Crystal  Symmetry  System  Functional  Remark  Result  lab value
CaCu5-type LaNi₅  P6/mmm  -  r2SCAN+rVV10  -  bulk modulus B 153 GPa  bulk modulus = 126.8 GPa (single crystal)
Mg₇Bi₃N₂  Cmmm  -  r2SCAN+rVV10  -  formation energy -0.52 eV per atom  -
P2TeS6  R3  N on S's site, site 9b at -0.01 0.31 0.97, in the growth that favours it most  r2SCAN+rVV10 with HSE06 band edges  further charges may be stable  energy of defect formation with the Fermi level at the gap centre 1.87 eV  -
amorphous germanium-tellurium-selenium (49 at.% Ge, 33 at.% Te and 18 at.% Se)  -  -  r2SCAN+rVV10  a learned potential made the glass  constant-volume specific heat (harmonic approximation, 100 K) 0.205 J/g·K; constant-volume specific heat (harmonic approximation, 150 K) 0.237 J/g·K; constant-volume specific heat (harmonic approximation, 200 K) 0.250 J/g·K; constant-volume specific heat (harmonic approximation, 250 K) 0.257 J/g·K; constant-volume specific heat (harmonic approximation, 300 K) 0.262 J/g·K; constant-volume specific heat (harmonic approximation, 400 K) 0.266 J/g·K  -
Na₂Re₃S₆  C2/c  -  r²SCAN  -  rigidity modulus 23.6 GPa; Young's modulus (Y) 59.2 GPa; ν 0.25; crystal density 5.96 g/cm³; hydrostatic bulk modulus 39.9 GPa; universal anisotropy index A^U 0.65  -
Hf₂CSe MAX phase  -  +0.8% equibiaxial strain in (0001)  r²SCAN  -  out-of-plane strain ε_⊥ for the (0001) orientation -0.469 %  -
Sr₂In₃Bi₃(010) surface  Pmmm  terminated by InBi (out of In₃Bi), with Sr₂Bi₂ beneath and, on the other side, terminated by 2 In (out of In₃Bi), with Sr₂Bi₂ beneath  r2SCAN+rVV10  -  mean surface energy γ 0.64 J/m2; mean tensile surface stress averaged over in-plane directions 0.6 N/m  -
AcCoIrO₆  P312  -  r2SCAN+U  -  magnitude of the Ir spin magnetic moment with spin-orbit coupling 0.99 μ_B; magnitude of the O spin magnetic moment with spin-orbit coupling 0.17 μ_B  -
AgCuZnSnTe₄  I4̄  Cu on the Zn site (CuZn), in the growth environment that most promotes this defect  r2SCAN+rVV10 with HSE06 band edges  -  E_f(q = 0, E_F = E_VBM) 0.23 eV; E_f(q = -1, E_F = E_VBM) 0.29 eV  -
K-phase YSiO₂N  C2/c  missing Si atom (VSi), 8f position, fractional coordinates 0.22, 0.46, 0.12, synthesis conditions most favouring the defect  r2SCAN with HSE06 band edges  further charges may be stable; By its imaginary polar vibration the perfect crystal would distort at 0 K, and these numbers are for the undistorted form  E_f(q = +2, E_F = E_VBM) 2.69 eV; E_f(q = +1, E_F = E_VBM) 4.79 eV; E_f(q = 0, E_F = E_VBM) 6.85 eV; E_f(q = -1, E_F = E_VBM) 8.86 eV; E_f(q = -2, E_F = E_VBM) 11.74 eV; E_f(q = -3, E_F = E_VBM) 15.45 eV  -
Mn₃Ru  Immm  -  r²SCAN  -  rigidity modulus 60.1 GPa; Young's modulus (Y) 156 GPa; ν 0.30; crystal density 8.00 g/cm³; hydrostatic bulk modulus 128 GPa; universal anisotropy index A^U 5.4  -
CoNb3S6  P6322  Sn substituting for Co, 1 in 4  r2SCAN-L  -  electronic DOS in a window of about ±0.4 eV centered on the Fermi energy 0.415 states/eV per atom  -
Th3AuC  Cmcm  -  r²SCAN  -  N(E_F) 0.74 per eV per atom  -
KNbO₃  Amm2  +1.2% equibiaxial strain in (001)  HSE06  -  calculated smallest direct gap 4.311 eV  -
SrPd₂Al₈  C2/m  -  r²SCAN  -  bare Drude plasma energy 4.77 eV; minimum unscreened plasma energy over polarizations 4.25 eV; lowest plasmon excitation energy 14.80 eV; localized surface plasmon resonance quality factor −ε_1/ε_2 at 633 nm 0.13; total solar absorptance of an opaque surface 37 %; daylight transmission at 10 nm thickness 21 %  -
Cu₆Zn₂Al  C2/m  -  r²SCAN  -  formation energy -0.10 eV per atom  -
AgCu₂Pt  I4̄m2  -  EAM (force field)  -  frequency of the lowest Γ-point optical mode (negative values denote imaginary frequencies) 130.3 cm-1  -
CsYGeS₄  P2₁/m  -  r2SCAN+rVV10  -  E_hull 10 meV per atom; crystal binding energy relative to isolated atoms 4.57 eV per atom; crystal density 3.71 g/cm³  -
TeO₂ (101) on an AlF₃ (101̄1) substrate, coincidence cell 2  -  -  r2SCAN+rVV10  -  interfacial work of separation 0.894 J/m2; minimum atom–atom distance between film and substrate 1.83 Å; interface dipole -3.45 eV  -
K₈OI₃Br₃  R3̄m  -  r2SCAN+rVV10  -  average volume per atom 39.6 Å3/atom  -
RhZn₂Al₆  P6̄2m  -  PBEsol+DMFT  -  largest persistent d-electron local moment in the paramagnet 0.040 μ_B; max. d-shell μ_inst 1.099 μ_B; quasiparticle mass enhancement 1.012  -
Hf2ZrNi4Bi4  I-42m  at 600 K  r²SCAN  -  ω at 50% κ_ph accumulation (100 nm grains) 50 cm-1; ω at 90% κ_ph accumulation (100 nm grains) 112 cm-1  -
KNa2FeO3  Pnma  -  r2SCAN+U shifted to the HSE06 gap  -  refractive index extrapolated to infinite wavelength 1.75; optical dielectric constant 3.05; index of refraction at 589 nm 1.80; static electronic birefringence 0.042; birefringence Δn at 589 nm 0.045; V-number 21  -
CeN  Fm-3m  -  r²SCAN  -  magnetisation μ_0M 0.25 T; spin polarisation at the Fermi level 66 %  -